* L21 ScCu2In: GGA-PBEsol density 7.544 g/cm³, mean distance to the nearest neighbour 2.737 Å, lattice constant a 6.321 Å, mean distance from the In site to its 8 nearest neighbours 2.737 Å [experiment: a = 6.362 Å (diffraction)]
* LaVRu4Ge3 (space group I4mm): r²SCAN density 9.19 g/cm³, cohesive energy 5.63 eV/atom, states at Fermi level 0.518 per eV per atom
* TlBiTe2 (space group C2/m): r²SCAN+rVV10 density 8.08 g/cm³, cohesive energy 2.78 eV/atom [experiment: TlBiTe2 (rhombohedral, R-3m): density = 8.06 g/cm³ (experimental density)]
* PbFCl-type LaSF: r²SCAN density 5.51 g/cm³, energy above competing phases -43 meV/atom, cohesive energy 6.05 eV/atom [experiment: density = 5.581 g/cm³ (tetragonal PbFCl type, X-ray density)]
* Li3MoCl6 (space group Cm): r²SCAN density 2.67 g/cm³, energy above competing phases 47 meV/atom, cohesive energy 3.49 eV/atom
* Fe2Co2N (space group P4/mmm): GGA-PBE density 7.69 g/cm³, energy above competing phases 69 meV/atom, cohesive energy 5.04 eV/atom, states at Fermi level 0.81 per eV per atom
* SrTaN2 (space group R-3m): r²SCAN density 9.35 g/cm³, energy above competing phases 142 meV/atom, cohesive energy 6.02 eV/atom, states at Fermi level 0.34 per eV per atom
* Ta2V2GaAl (space group Cmcm): r²SCAN density 10.19 g/cm³, cohesive energy 5.56 eV/atom, states at Fermi level 0.71 per eV per atom
* Cs4Ag3F8 (space group I4/mmm): GGA-PBE density 4.43 g/cm³, energy above competing phases 10 meV/atom, cohesive energy 3.26 eV/atom
* LaCuPb (space group P63mc): r²SCAN density 8.91 g/cm³, energy above competing phases 24 meV/atom, cohesive energy 4.08 eV/atom, states at Fermi level 0.10 per eV per atom
* Fe3Al8 (space group C2/c): r²SCAN density 4.29 g/cm³, states at Fermi level 0.27 per eV per atom
* PrNi5 (space group P6/mmm): r²SCAN density 8.67 g/cm³, energy above competing phases -35 meV/atom, states at Fermi level 0.72 per eV per atom [experiment: density = 8.55 g/cm³ (CaCu5 type, X-ray density from lattice constants)]
* Cs3InF6 (space group P21/c): r²SCAN density 4.59 g/cm³, energy above competing phases -21 meV/atom, cohesive energy 3.95 eV/atom
* Gd2WO6 (space group Ccce): r²SCAN density 8.20 g/cm³, cohesive energy 6.89 eV/atom
* Na4Ti4SnO12 (space group P3): r²SCAN density 4.11 g/cm³, energy above competing phases 28 meV/atom, cohesive energy 5.62 eV/atom
* Ba2OI2 (space group Ibam): r²SCAN density 4.95 g/cm³, energy above competing phases -40 meV/atom, cohesive energy 4.37 eV/atom
* CsBaNbO4 (space group Cmcm): GGA-PBE density 4.63 g/cm³, energy above competing phases -61 meV/atom, cohesive energy 5.79 eV/atom
* PbSn4SiO4(PO4)2 (space group P21): r²SCAN+rVV10 density 5.38 g/cm³, cohesive energy 5.19 eV/atom
* NaNbS2 (space group P63/mmc): r²SCAN density 4.18 g/cm³, energy above competing phases -53 meV/atom, cohesive energy 4.79 eV/atom
* Rb2NiP2 (space group Cmcm): r²SCAN density 3.59 g/cm³, energy above competing phases -40 meV/atom, cohesive energy 3.15 eV/atom
* ScNbFeSi2 (space group C2/m): r²SCAN density 5.51 g/cm³, energy above competing phases 87 meV/atom, cohesive energy 5.52 eV/atom, states at Fermi level 0.43 per eV per atom
* PaO2F (space group Pnma): r²SCAN density 9.53 g/cm³, energy above competing phases 32 meV/atom, cohesive energy 7.12 eV/atom
* Ca4Ni3Ge12 (space group P4mm): r²SCAN density 5.61 g/cm³, energy above competing phases 75 meV/atom, cohesive energy 4.00 eV/atom, states at Fermi level 0.34 per eV per atom
* BaCr2Te4 (space group C2/m): r²SCAN density 5.39 g/cm³, energy above competing phases 62 meV/atom, cohesive energy 3.46 eV/atom